r2SCAN+rVV10 predicts that AgCN in R3m has a conduction-band effective mass of 0.64 m_e. r2SCAN predicts that Mg3ZrCu8 in P3m1 has a plasma energy of 3.70 eV, a square root of the mean-square Fermi velocity of 3.59 ×10⁵ m/s, a resistivity–mean free path product (ρλ) of 14.1 ×10⁻¹⁶ Ω m², a ħω_p,min of 3.18 eV, a max. plasma freq. of 3.94 eV and a ρλ product along the best axis of 13.0 ×10⁻¹⁶ Ω m². r2SCAN predicts that Sc3Rh2In4 in P-6 has an absorptive part ε2 of the interband dielectric function averaged from 800 to 2500 nm of 27. r2SCAN gives the lithium manganese oxide Li3Mn3O8 in P4332 a calculated energy band gap of 0.2 eV. r2SCAN with HSE06 band edges predicts that a strontium vacancy defect (Vac_Sr) in Sr2TiO(PO4)2 in Cc (site 4a: -0.0 0.04 -0.0) has an unpaired electron number in the q = +1 state of 1, an unpaired electron number in the q = -1 state of 1 and an unpaired electron number in the q = -2 state of 0.00. r2SCAN+U and HSE06 gives BaCo(SeO3)2 in Pnma an ε∞ of 3.34, a vibrational part of the static dielectric constant of 5.81, an optical refractive index of 1.83, a birefringence δ of 0.099, a below-bandgap Fresnel reflectance of 0.086 and an electronic polarisability of 15.8 Å³ per formula unit. r2SCAN+D4 gives Ba2Ga4Te3Se5 in Pm a mh* (harmonic average over directions) of 0.747 m_e and a ΔH_mix relative to BaGa2Te4 (Cccm) and BaGa2Se4 (Cccm) of 12.94 meV per atom. HSE06 predicts that intermetallic Fe2VAl in Fm-3m (temperature: 300, grain: 50) has a BTE-predicted c-direction phonon thermal conductivity κph at 300 K in HSE06 of 104.89 W m⁻¹ K⁻¹. As measured, it has a thermal conductivity of 22.8 W/(m K) (polycrystal, 300 K, less the electrons' part, measured total less the Wiedemann-Franz part).